Simulation summary

Crystal; Space group; Theory; Result; measured
Ti5NbGa3; P63/mcm; DFT-r2SCAN; "Curie temperature (Tc) 339 K; mean-field estimate of the ordering temperature 441 K; asymptotic Curie temperature 441 K; magnon bandwidth W 248 meV"; -
ordered In0.5Al0.5CrO3; R3; r²SCAN+U; "Curie temperature (Tc) 47 K; mean-field estimate of the ordering temperature 67 K; asymptotic Curie temperature 67 K; magnon bandwidth W 24 meV; spin wave stiffness parameter Dsw 25 meV Å²; exchange stiffness constant 0.58 pJ/m"; -
BaLaCr2O8; C2; DFT-r2SCAN; "Curie temperature (Tc) 51 K; mean-field estimate of the ordering temperature 69 K; asymptotic Curie temperature 69 K; magnon bandwidth W 125 meV"; -
SrMgNi4; F-43m; DFT-r2SCAN; "Curie temperature (Tc) 209 K; mean-field estimate of the ordering temperature 250 K; asymptotic Curie temperature 250 K; magnon bandwidth W 498 meV"; -
La3Co4Al2; C2/m; DFT-r2SCAN; "Curie temperature (Tc) 494 K; mean-field estimate of the ordering temperature 1150 K; asymptotic Curie temperature 1140 K; magnon bandwidth W 824 meV"; -
ZnRhTeO6; P-31c; DFT-r2SCAN; "Curie temperature (Tc) 168 K; mean-field estimate of the ordering temperature 237 K; asymptotic Curie temperature 237 K; magnon bandwidth W 178 meV"; -
FeNbF6; P-1; r²SCAN+U; "Curie temperature (Tc) 52 K; mean-field estimate of the ordering temperature 80 K; asymptotic Curie temperature -41 K; magnon bandwidth W 43 meV; spin wave stiffness parameter Dsw 56 meV Å²; exchange stiffness constant 0.58 pJ/m"; -
La2ZnRuO6; R-3; DFT-r2SCAN; "Curie temperature (Tc) 31 K; mean-field estimate of the ordering temperature 40 K; asymptotic Curie temperature 40 K; magnon bandwidth W 14 meV; spin wave stiffness parameter Dsw 51 meV Å²; exchange stiffness constant 0.33 pJ/m"; -
ZrTiCo4; F-43m; DFT-r2SCAN; "Curie temperature (Tc) 700 K; mean-field estimate of the ordering temperature 1040 K; asymptotic Curie temperature 1040 K; magnon bandwidth W 755 meV"; -
Sc4MnGa3; R-3m; DFT-r2SCAN; "Curie temperature (Tc) 427 K; mean-field estimate of the ordering temperature 594 K; asymptotic Curie temperature 594 K; magnon bandwidth W 146 meV"; -
CdGaWO5; C2/c; r²SCAN+U; "Curie temperature (Tc) 19 K; mean-field estimate of the ordering temperature 43 K; asymptotic Curie temperature 43 K; magnon bandwidth W 45 meV; spin wave stiffness parameter Dsw 40 meV Å²; exchange stiffness constant 0.15 pJ/m"; -
LaMgNi4; F-43m; DFT-r2SCAN; "Curie temperature (Tc) 74 K; mean-field estimate of the ordering temperature 89 K; asymptotic Curie temperature 89 K; magnon bandwidth W 330 meV"; -
beta-Mn2V2O7; -; r²SCAN+U; "Curie temperature (Tc) 43 K; mean-field estimate of the ordering temperature 80 K; asymptotic Curie temperature 80 K; magnon bandwidth W 15 meV; spin wave stiffness parameter Dsw 13 meV Å²; exchange stiffness constant 0.36 pJ/m"; -
Li6CrI8; I4/mmm; r²SCAN+U+rVV10; "Curie temperature (Tc) 19 K; mean-field estimate of the ordering temperature 24 K; asymptotic Curie temperature 24 K; magnon bandwidth W 6.8 meV"; -
(NH4)2Mn3(P2O7)2·2H2O; P21/c; r²SCAN+U+rVV10; "Curie temperature (Tc) 2.6 K; mean-field estimate of the ordering temperature 13 K; asymptotic Curie temperature -14 K; magnon bandwidth W 1.6 meV"; -
TiVO3; P1; DFT-r2SCAN; "Curie temperature (Tc) 209 K; mean-field estimate of the ordering temperature 656 K; asymptotic Curie temperature -683 K; magnon bandwidth W 159 meV"; -
NiTaO4; I41md; DFT-r2SCAN; "Curie temperature (Tc) 303 K; mean-field estimate of the ordering temperature 473 K; asymptotic Curie temperature 473 K; magnon bandwidth W 481 meV; spin wave stiffness parameter Dsw 527 meV Å²; exchange stiffness constant 3.3 pJ/m"; -
KCuVBr5; C2/c; r²SCAN+U+rVV10; "Curie temperature (Tc) 33 K; mean-field estimate of the ordering temperature 41 K; asymptotic Curie temperature 41 K; magnon bandwidth W 16 meV; spin wave stiffness parameter Dsw 81 meV Å²; exchange stiffness constant 0.29 pJ/m"; -
CaMn5Cl12; C2/m; r²SCAN+U+rVV10; "Curie temperature (Tc) 13 K; mean-field estimate of the ordering temperature 21 K; asymptotic Curie temperature 17 K; magnon bandwidth W 3.4 meV"; -
TiVO4; P1; r²SCAN+U; "Curie temperature (Tc) 32 K; mean-field estimate of the ordering temperature 75 K; asymptotic Curie temperature 75 K; magnon bandwidth W 75 meV"; -
C15 YbNi2; -; DFT-r2SCAN; "Curie temperature (Tc) 103 K; mean-field estimate of the ordering temperature 115 K; asymptotic Curie temperature 115 K; magnon bandwidth W 247 meV"; Curie temperature 9 K (for Yb, of the Yb moments, by SQUID magnetometry, on a polycrystal)
Mn3Cr3Sn2O16; Cm; r²SCAN+U; "Curie temperature (Tc) 57 K; mean-field estimate of the ordering temperature 192 K; asymptotic Curie temperature 156 K; magnon bandwidth W 83 meV"; -
SrBiPtO6; P312; DFT-r2SCAN; "Curie temperature (Tc) 171 K; mean-field estimate of the ordering temperature 240 K; asymptotic Curie temperature 240 K; magnon bandwidth W 197 meV"; -
CsTl2MnBr6; P21/c; r²SCAN+U+rVV10; "Curie temperature (Tc) 29 K; mean-field estimate of the ordering temperature 38 K; asymptotic Curie temperature 38 K; magnon bandwidth W 9.5 meV; spin wave stiffness parameter Dsw 48 meV Å²; exchange stiffness constant 0.22 pJ/m"; -